DFT results

Within PBE, zinc-blende gallium antimonide [F-43m, #216] (under an applied pressure of 0.5 GPa) is found to have a volume per atom of 29.7 Å³ per atom.
tetragonal palladium(II) oxide [P4_2/mmc, #131] (under an applied pressure of 10 GPa) was studied in PBE, where its volume per atom equals 12.3 Å³ per atom. Experimentally, PdO (P42/mmc) at ambient pressure has a volume of 12.23 Å³/atom (diffraction).
Within PBE, zinc rhodium oxide [Fd-3m, #227] is found to have a volume per atom of 11.4 Å³ per atom. Experimentally, it has a volume of 11.12 Å³/atom (diffraction).
Within r2SCAN, sodium nitrite [C2/c, #15] is found to have a volume per atom of 12.9 Å³ per atom. Experiment gives NaNO2 (Imm2) a volume of 13.92 Å³/atom (diffraction).
Within r2SCAN+rVV10, K2MgSc2S5 [P3m1] is found to have a volume per atom of 22.7 Å³ per atom.
TaWGe [P3m1] was studied in vdW-DF-cx, where its volume per atom equals 17.2 Å³ per atom.
MgScAlO4 [R3m] was studied in r2SCAN, where its volume per atom equals 10.8 Å³ per atom.
Within r2SCANh, Ba3In2O5Cl2 [I4/mmm, #139] is found to have a volume per atom of 18.8 Å³ per atom. Experiment gives it a volume of 18.64 Å³/atom (diffraction).
Within PET-OMat-S (machine-learned potential), zinc-blende SiGe [F-43m] (+1% biaxial strain in the (001) plane) is found to have a volume per atom of 22.2 Å³ per atom.
Within r2SCAN+rVV10, Cs2PtBi2 [Cmcm, #63] is found to have a volume per atom of 39.7 Å³ per atom.
Nb2C [P-3m1] was studied in PBE+rVV10L, where its volume per atom equals 14.0 Å³ per atom.
Within r2SCAN, Hf2TiC3 [P-3m1, #164] is found to have a volume per atom of 11.7 Å³ per atom.